As2 Cs8 Te1 (space group Immm, orthorhombic) by r²SCAN+rVV10 → electric field gradient Vzz at As -4.04 ×10²¹ V/m², quadrupole asymmetry parameter for arsenic 0.16, size of the As NMR quadrupolar coupling CQ 30.4 MHz, highest nuclear quadrupole resonance frequency of arsenic 15.3 MHz, electric field gradient Vzz at Te 6.37 ×10²¹ V/m², quadrupole asymmetry parameter for tellurium 0.65
Ba2Pd6ZnIn (space group R-3) by r²SCAN → electric field gradient Vzz at Ba -7.65 ×10²¹ V/m², quadrupole asymmetry parameter for barium 0.00, size of the Ba NMR quadrupolar coupling CQ 43.7 MHz, highest nuclear quadrupole resonance frequency of barium 21.8 MHz, electric field gradient Vzz at Pd 10.4 ×10²¹ V/m², quadrupole asymmetry parameter for palladium 0.29
Au1 Co6 La12 (space group Im-3, cubic) by r²SCAN → electric field gradient Vzz at La -8.81 ×10²¹ V/m², quadrupole asymmetry parameter for lanthanum 0.46, size of the La NMR quadrupolar coupling CQ 43.9 MHz, highest nuclear quadrupole resonance frequency of lanthanum 9.20 MHz, electric field gradient Vzz at Co -3.21 ×10²¹ V/m², quadrupole asymmetry parameter for cobalt 0.22
Cu1 S3 Sc1 Sn1 (space group P21/m, monoclinic) by r²SCAN → electric field gradient Vzz at Cu 1.18 ×10²¹ V/m², quadrupole asymmetry parameter for copper 0.46, size of the Cu NMR quadrupolar coupling CQ 6.30 MHz, highest nuclear quadrupole resonance frequency of copper 3.26 MHz, electric field gradient Vzz at Sc 1.08 ×10²¹ V/m², quadrupole asymmetry parameter for scandium 0.99
Au3 Pd4 Zr2 (space group C2/m, monoclinic) by r²SCAN → electric field gradient Vzz at Zr 1.79 ×10²¹ V/m², quadrupole asymmetry parameter for zirconium 0.25, size of the Zr NMR quadrupolar coupling CQ 7.62 MHz, highest nuclear quadrupole resonance frequency of zirconium 2.26 MHz
Y2Os2Ge2B (space group C2/m) by r²SCAN → electric field gradient Vzz at B -2.30 ×10²¹ V/m², quadrupole asymmetry parameter for boron 0.35, size of the B NMR quadrupolar coupling CQ 2.26 MHz, highest nuclear quadrupole resonance frequency of boron 1.15 MHz
Ga2 Ru1 Sc8 (space group C2/m, monoclinic) by r²SCAN → electric field gradient Vzz at Ru -12.0 ×10²¹ V/m², quadrupole asymmetry parameter for ruthenium 0.55, size of the Ru NMR quadrupolar coupling CQ 134 MHz, highest nuclear quadrupole resonance frequency of ruthenium 38.1 MHz, electric field gradient Vzz at Ga -2.67 ×10²¹ V/m², quadrupole asymmetry parameter for gallium 0.81
Au1 Rh1 Zn2 (space group I4/mmm, tetragonal) by r²SCAN → electric field gradient Vzz at Rh 4.98 ×10²¹ V/m², quadrupole asymmetry parameter for rhodium 0.00, electric field gradient Vzz at Zn -1.87 ×10²¹ V/m², quadrupole asymmetry parameter for zinc 0.00, size of the Zn NMR quadrupolar coupling CQ 5.53 MHz, highest nuclear quadrupole resonance frequency of zinc 1.66 MHz
Au6 Hf1 Pd5 (space group Immm, orthorhombic) by r²SCAN → electric field gradient Vzz at Hf 6.17 ×10²¹ V/m², size of the Hf NMR quadrupolar coupling CQ 503 MHz, highest nuclear quadrupole resonance frequency of hafnium 106 MHz
La2Mn3FeGe4 (space group P-4m2) by r²SCAN → electric field gradient Vzz at La 0.74 ×10²¹ V/m², quadrupole asymmetry parameter for lanthanum 0.36, size of the La NMR quadrupolar coupling CQ 3.69 MHz, highest nuclear quadrupole resonance frequency of lanthanum 0.780 MHz, electric field gradient Vzz at Fe 3.72 ×10²¹ V/m², quadrupole asymmetry parameter for iron 0.02
Ag1 Br6 Na1 Ru1 (space group P-31c, trigonal) by r²SCAN+rVV10 → electric field gradient Vzz at Na 0.23 ×10²¹ V/m², quadrupole asymmetry parameter for sodium 0.27, size of the Na NMR quadrupolar coupling CQ 0.576 MHz, highest nuclear quadrupole resonance frequency of sodium 0.292 MHz, electric field gradient Vzz at Ag -1.49 ×10²¹ V/m², quadrupole asymmetry parameter for silver 0.46
Ca1 O6 Te2 Zn1 (space group C2/c, monoclinic) by r²SCAN+rVV10 → electric field gradient Vzz at Ca -2.69 ×10²¹ V/m², quadrupole asymmetry parameter for calcium 0.32, size of the Ca NMR quadrupolar coupling CQ 2.66 MHz, highest nuclear quadrupole resonance frequency of calcium 0.564 MHz, electric field gradient Vzz at Zn -5.39 ×10²¹ V/m², quadrupole asymmetry parameter for zinc 0.33
C10H16N2S2 (space group C2/c, monoclinic) by r²SCAN+rVV10 → electric field gradient Vzz at N -6.12 ×10²¹ V/m², quadrupole asymmetry parameter for nitrogen 0.03, size of the N NMR quadrupolar coupling CQ 3.03 MHz, highest nuclear quadrupole resonance frequency of nitrogen 2.29 MHz, electric field gradient Vzz at S 18.5 ×10²¹ V/m², quadrupole asymmetry parameter for sulfur 0.95
La1 Pd1 Pt2 Sn3 Y2 (space group Amm2, orthorhombic) by r²SCAN → electric field gradient Vzz at Pd 1.19 ×10²¹ V/m², quadrupole asymmetry parameter for palladium 0.08, size of the Pd NMR quadrupolar coupling CQ 19.0 MHz, highest nuclear quadrupole resonance frequency of palladium 5.68 MHz
Br6 Os1 Rb2 (space group I4/mmm, tetragonal) by r²SCAN+rVV10 → electric field gradient Vzz at Rb -0.91 ×10²¹ V/m², quadrupole asymmetry parameter for rubidium 0.00, size of the Rb NMR quadrupolar coupling CQ 2.92 MHz, highest nuclear quadrupole resonance frequency of rubidium 1.46 MHz
NH4Ni(HCO2)Cl2 (space group C2/c, monoclinic) by r²SCAN+U+rVV10 → electric field gradient Vzz at N -0.94 ×10²¹ V/m², quadrupole asymmetry parameter for nitrogen 0.93, size of the N NMR quadrupolar coupling CQ 0.466 MHz, highest nuclear quadrupole resonance frequency of nitrogen 0.458 MHz, electric field gradient Vzz at Ni -2.90 ×10²¹ V/m², quadrupole asymmetry parameter for nickel 0.11
ZrAgB (space group Cmcm) by r²SCAN → electric field gradient Vzz at B 0.43 ×10²¹ V/m², quadrupole asymmetry parameter for boron 0.24, size of the B NMR quadrupolar coupling CQ 0.423 MHz, highest nuclear quadrupole resonance frequency of boron 0.214 MHz
La2 Si3 Zn1 (space group Fmmm, orthorhombic) by r²SCAN → electric field gradient Vzz at Zn 0.36 ×10²¹ V/m², quadrupole asymmetry parameter for zinc 0.43, size of the Zn NMR quadrupolar coupling CQ 1.05 MHz, highest nuclear quadrupole resonance frequency of zinc 0.305 MHz
Ga1 Mo5 Ta6 (space group Immm, orthorhombic) by r²SCAN → electric field gradient Vzz at Ga 0.98 ×10²¹ V/m², quadrupole asymmetry parameter for gallium 0.79, size of the Ga NMR quadrupolar coupling CQ 4.07 MHz, highest nuclear quadrupole resonance frequency of gallium 2.24 MHz
Cs2 O12 Pa1 W3 (space group R-3m, rhombohedral) by r²SCAN → electric field gradient Vzz at Cs -0.56 ×10²¹ V/m², quadrupole asymmetry parameter for cesium 0.00, size of the Cs NMR quadrupolar coupling CQ 0.046 MHz, highest nuclear quadrupole resonance frequency of cesium 0.010 MHz, electric field gradient Vzz at W -11.3 ×10²¹ V/m², quadrupole asymmetry parameter for tungsten 0.86
Mg2ZnSe2S (space group Cmc21) by r²SCAN → electric field gradient Vzz at Mg -0.39 ×10²¹ V/m², quadrupole asymmetry parameter for magnesium 0.52, size of the Mg NMR quadrupolar coupling CQ 1.89 MHz, highest nuclear quadrupole resonance frequency of magnesium 0.542 MHz, electric field gradient Vzz at Zn -0.99 ×10²¹ V/m², quadrupole asymmetry parameter for zinc 0.69
ScHfAg4 (space group P4/mmm) by r²SCAN → electric field gradient Vzz at Sc 0.64 ×10²¹ V/m², quadrupole asymmetry parameter for scandium 0.00, size of the Sc NMR quadrupolar coupling CQ 3.43 MHz, highest nuclear quadrupole resonance frequency of scandium 0.735 MHz, electric field gradient Vzz at Hf 7.17 ×10²¹ V/m², quadrupole asymmetry parameter for hafnium 0.00
lutetium (space group P63/mmc, hexagonal) by r²SCAN → electric field gradient Vzz at Lu 1.08 ×10²¹ V/m², quadrupole asymmetry parameter for lutetium 0.00, size of the Lu NMR quadrupolar coupling CQ 90.8 MHz, highest nuclear quadrupole resonance frequency of lutetium 19.5 MHz
ScZrAg (space group C2/m) by r²SCAN → electric field gradient Vzz at Sc -1.60 ×10²¹ V/m², quadrupole asymmetry parameter for scandium 0.66, size of the Sc NMR quadrupolar coupling CQ 8.52 MHz, highest nuclear quadrupole resonance frequency of scandium 1.74 MHz, electric field gradient Vzz at Zr 8.58 ×10²¹ V/m², quadrupole asymmetry parameter for zirconium 0.01
Ba2Cu2P2Te2O13 (space group C2/c) by r²SCAN+U → electric field gradient Vzz at Te -49.2 ×10²¹ V/m², quadrupole asymmetry parameter for tellurium 0.53
La2YBi2 (space group P4/mbm) by r²SCAN+rVV10 → electric field gradient Vzz at Bi -5.38 ×10²¹ V/m², quadrupole asymmetry parameter for bismuth 0.19, size of the Bi NMR quadrupolar coupling CQ 54.9 MHz, highest nuclear quadrupole resonance frequency of bismuth 9.12 MHz
In (space group R-3m) by r²SCAN → electric field gradient Vzz at In -11.1 ×10²¹ V/m², quadrupole asymmetry parameter for indium 0.00, size of the In NMR quadrupolar coupling CQ 208 MHz, highest nuclear quadrupole resonance frequency of indium 34.6 MHz; vs measured: In (I4/mmm): quadrupole coupling = 45.24 MHz (for In, for ¹¹⁵In, at 4.2 K, by nuclear quadrupole resonance, on a polycrystal)
In1 K2 Np1 O6 (space group Fm-3m, cubic) by r²SCAN → electric field gradient Vzz at K 0.00 ×10²¹ V/m², electric field gradient Vzz at In 0.00 ×10²¹ V/m², electric field gradient Vzz at Np 0.00 ×10²¹ V/m², electric field gradient Vzz at O 6.47 ×10²¹ V/m², quadrupole asymmetry parameter for oxygen 0.00, size of the O NMR quadrupolar coupling CQ 4.01 MHz
Al1 Ca1 Sn1 (space group P63/mmc, hexagonal) by r²SCAN → electric field gradient Vzz at Al 1.07 ×10²¹ V/m², quadrupole asymmetry parameter for aluminum 0.00, size of the Al NMR quadrupolar coupling CQ 3.79 MHz, highest nuclear quadrupole resonance frequency of aluminum 1.14 MHz, electric field gradient Vzz at Sn -6.39 ×10²¹ V/m², quadrupole asymmetry parameter for tin 0.00
Al1 Mn3 Y2 (space group R-3m, rhombohedral) by r²SCAN → electric field gradient Vzz at Y -4.10 ×10²¹ V/m², quadrupole asymmetry parameter for yttrium 0.57, electric field gradient Vzz at Mn -2.02 ×10²¹ V/m², quadrupole asymmetry parameter for manganese 0.71, size of the Mn NMR quadrupolar coupling CQ 16.1 MHz, highest nuclear quadrupole resonance frequency of manganese 4.47 MHz
I1 O2 Sb1 Sr1 (space group Cmcm, orthorhombic) by r²SCAN → electric field gradient Vzz at I 8.55 ×10²¹ V/m², quadrupole asymmetry parameter for iodine 0.08, size of the I NMR quadrupolar coupling CQ 142 MHz, highest nuclear quadrupole resonance frequency of iodine 42.6 MHz
Ba1 Ni1 S2 (space group P4/nmm, tetragonal) by r²SCAN → electric field gradient Vzz at Ba 6.06 ×10²¹ V/m², quadrupole asymmetry parameter for barium 0.14, size of the Ba NMR quadrupolar coupling CQ 34.6 MHz, highest nuclear quadrupole resonance frequency of barium 17.3 MHz, electric field gradient Vzz at Ni 0.93 ×10²¹ V/m², quadrupole asymmetry parameter for nickel 0.79